Computed values

At the r²SCAN level, Ca3Cu2Ga4 (C2/m) shows a free-carrier plasma energy without interband screening of 3.63 eV, a minimum unscreened ħω_p over polarizations of 2.97 eV, a position of the lowest plasmon resonance of 12.70 eV, a negative of the ratio of the real to the imaginary part of the permittivity at 633 nm of 0.35, an opaque-surface solar absorptance α<sub>sol</sub> of 39 % and a visible transmittance T<sub>vis</sub> at a film thickness of 10 nm of 28 %.
According to r²SCAN, Ni3InSnSe2 (R-3m) has a free-carrier plasma energy without interband screening of 3.72 eV, a minimum unscreened ħω_p over polarizations of 2.57 eV, a position of the lowest plasmon resonance of 15.57 eV, an opaque-surface solar absorptance α<sub>sol</sub> of 49 %, a visible transmittance T<sub>vis</sub> at a film thickness of 10 nm of 31 % and a bandwidth of hyperbolic dispersion of 0.00 eV.
At the r²SCAN level, EuBiO<sub>2</sub>(NO<sub>3</sub>) (Cm) shows a V<sub>zz</sub>(Bi) of -38.5 ×10²¹ V/m², an EFG asymmetry parameter η at the Bi site of 0.27, an absolute value of eQV_zz/h at the bismuth nucleus of 393 MHz and a max. NQR freq. (Bi) of 65.0 MHz.
At the r²SCAN level, ScZrRu (C2/m) shows an absolute value of eQV_zz/h at the zirconium nucleus of 25.5 MHz, a max. NQR freq. (Zr) of 7.10 MHz, a V<sub>zz</sub>(Ru) of -15.4 ×10²¹ V/m², an EFG asymmetry parameter η at the Ru site of 0.64, an absolute value of eQV_zz/h at the ruthenium nucleus of 171 MHz and a max. NQR freq. (Ru) of 48.1 MHz.
At the r²SCAN level, the (100) surface of Mn2FeAl3 (P4/mmm) (ending in half a plane of Mn2Fe over 3 Al) shows a γ<sub>surf</sub> of 1.87 J/m2.
According to PBEsol+DMFT, Co<sub>3</sub>RuNi<sub>4</sub>Si<sub>4</sub> (Pm) has a highest long-lived on-site d-electron moment in the paramagnetic (PM) phase of 0.405 μ_B, a max. d-shell μ<sub>inst</sub> of 1.433 μ_B and a mass enhancement m*/m of 1.514.
At the r2SCAN with hybrid band edges level, the interface between amorphous BO<sub>1.29</sub>N<sub>0.14</sub> and Si (remark: a learned potential made the glass; this method failed its lab check) shows an electron barrier from Si into BO1.29N0.14 of 3.547 eV and a hole barrier from Si into BO1.29N0.14 of 4.659 eV.
According to r²SCAN, Rb<sub>2</sub>KInF<sub>6</sub> (P2<sub>1</sub>/c) has an average QTAIM atomic volume of Rb of 26.9 Å3, an average QTAIM atomic volume of K of 18.6 Å3, an average QTAIM atomic volume of In of 11.1 Å3 and an average QTAIM atomic volume of F of 17.4 Å3.
According to full matrix elements in PBEsol, on HSE06's bands, Cs3AgSe2 (R-3c) has an electron mobility μ<sub>e</sub> (full matrix elements) of 43 cm2/V·s.
According to r²SCAN, NbVMn (Imma) has an absolute value of eQV_zz/h at the vanadium nucleus of 1.80 MHz, a max. NQR freq. (V) of 0.381 MHz, a V<sub>zz</sub>(Mn) of -2.22 ×10²¹ V/m², an EFG asymmetry parameter η at the Mn site of 0.28, an absolute value of eQV_zz/h at the manganese nucleus of 17.7 MHz and a max. NQR freq. (Mn) of 5.24 MHz.
According to r²SCAN, Ba<sub>2</sub>YPtO<sub>6</sub> (Fm-3m) has an oxygen 2p occupation number per atom of 5.0 and an occupied O 2p band centre relative to E<sub>F</sub> of -2.57 eV.
Measurements on PdP2O6 (Pmna) find a volume of 13.41 Å³/atom (diffraction). According to r2SCANh, PdP<sub>2</sub>O<sub>6</sub> (Pmna) has a cell volume per atom of 13.6 Å³/atom.
According to r2SCAN+rVV10, Cs<sub>2</sub>KTe<sub>3</sub> (Cmcm) has a d<sub>NN</sub>(Te–Te) of 3.03 Å, a shortest K–Te bond length of 3.49 Å and a shortest Cs–Te bond length of 3.71 Å.
At the r²SCAN level, ErPtSi (Pnma) shows an ε<sub>2</sub> at 3 eV excluding the intraband (Drude) term of 12 and an ε<sub>2</sub> at 5 eV excluding the intraband (Drude) term of 8.8.
At the r²SCAN level, Ag<sub>4</sub>Cu<sub>2</sub>F<sub>9</sub> (C2/c) shows a log-log slope of magnetic moment versus volume of 0.02 and a K of 58.4 GPa.
At the r²SCAN level, LaCrPuO<sub>6</sub> (P-31c) shows an electron effective mass m<sub>n</sub>* (density of states) of 21 m_e, an effective DOS N<sub>c</sub> (T = 300 K) of 2.4e+21 cm⁻³, an energy separation to the next conduction band of the same spin of 0.00 eV, an energy separation to the opposite-spin conduction band minimum of 0.86 eV, an effective mass of a hole (m*<sub>h</sub>) of 4.6 m_e and a hole density-of-states effective mass of 2.7 m_e.